Measurements on Al1 F6 Na1 Sr1 (Pna21) find a volume of 12.72 Å³/atom (diffraction). Calculations on trigonal Al1 F6 Na1 Sr1 [P312, No. 149] with DFT (r2SCAN) yield a cell volume per atom of 13.9 Å^3/atom.